Laboratory data

compound, source, unit cell volume
"CsScCl3 (2H hexagonal perovskite (CsNiCl3 type), P63/mmc, Z = 2)", experimental, "282.8 Å³, or 28.28 Å³ per atom"
"Cu2CdSnS4 (I-42m, Z = 2, powder XRD)", experimental, "339.2 Å³, or 21.20 Å³ per atom"
"Y3Ga5O12 (Ia-3d, 160 atoms per cell, diffraction)", experimental, "1849 Å³, or 11.55 Å³ per atom"
"AlB4H20N (Fddd, 208 atoms per cell, 240 K, diffraction)", experimental, "1859 Å³, or 8.94 Å³ per atom"
"KAuF4 (I4/mcm, 24 atoms per cell, diffraction)", experimental, "408.3 Å³, or 17.01 Å³ per atom"
"MnCo2Si (Fm-3m, Z = 4, diffraction)", experimental, "177.5 Å³, or 11.09 Å³ per atom"
"Fe (Im-3m, 2 atoms per cell, diffraction)", experimental, "23.46 Å³, or 11.73 Å³ per atom"
"Si2H2O3 (R-3, hexagonal axes, 84 atoms per cell, 100 K, diffraction)", experimental, "1075 Å³, or 12.79 Å³ per atom"
"BaClF (P4/nmm, Z = 2, diffraction)", experimental, "139.5 Å³, or 23.25 Å³ per atom"
"Y3Au2 (P4/mbm, 10 atoms per cell, 293 K, diffraction)", experimental, "253.7 Å³, or 25.37 Å³ per atom"
"Tl3BS3 (P21/m, 14 atoms per cell, diffraction)", experimental, "349.7 Å³, or 24.98 Å³ per atom"
"AgGaS2 (chalcopyrite, I-42d, 16 atoms per cell, 298 K)", experimental, "340.5 Å³, or 21.28 Å³ per atom"
"LiSm3SiS7 (hexagonal, P63, 24 atoms per cell)", experimental, "491.6 Å³, or 20.48 Å³ per atom"
"Au2Se4O11 (C2/c, Z = 4, diffraction)", experimental, "1002 Å³, or 14.73 Å³ per atom"
"Gd2InCu2 (P4/mbm, Z = 2, polycrystal, powder X-ray diffraction)", experimental, "215.6 Å³, or 21.56 Å³ per atom"
"C2H6O5N8 (P-1, Z = 2, 173 K, diffraction)", experimental, "409 Å³, or 9.74 Å³ per atom"